Simulation summary

| compound | symmetry | system | method | result | expt. |
|---|---|---|---|---|---|
| C4H3FN2O2 | P2_1/c | - | r²SCAN+rVV10 | mean net atomic charge of C from Bader analysis 1.14 e; mean net atomic charge of H from Bader analysis 0.42 e; mean net atomic charge of O from Bader analysis -1.24 e; mean net atomic charge of N from Bader analysis -1.34 e; mean net atomic charge of F from Bader analysis -0.68 e | - |
| CaBi2Cu2O4Se2 | I4/mmm | - | hybrid DFT (HSE06) | bandgap calculated with spin–orbit coupling (SOC) 0.00 eV | - |
| Ti4O5 | I4/m | - | r²SCAN+U | single-axis rms displacement u_rms (Ti, 298 K) 0.061 angstrom; single-axis rms displacement u_rms (O, 298 K) 0.069 angstrom | - |
| ordered Mg0.5Cd0.5S0.5Se0.5 | P3m1 | external pressure of 3 GPa | TASK | hole conductivity effective mass (directional harmonic mean) 0.616 mₑ | - |
| cubic diamond (C) | - | - | DFT (LDA) | unit-cell edge length a 3.532 angstrom | a = 3.567 Å (diamond) |
| P-Cu2MoS4 | - | Mo(i) defect, at the allowed chemical potentials that minimize its formation energy | r²SCAN+rVV10 with HSE06 band edges | defect formation energy ΔHD,q (q = 0, EF = EV) 4.51 eV; defect formation energy ΔHD,q (q = -1, EF = EV) 6.28 eV; defect formation energy ΔHD,q (q = -2, EF = EV) 8.85 eV | - |
| Sm2O3 | Ia-3 | - | DFT (r2SCAN) | B0 141 GPa | bulk modulus = 149 GPa (powder, equation of state) |
| K2FeGeO4 | I-4 | - | r²SCAN+U | atomic volume 15 A^3/atom | - |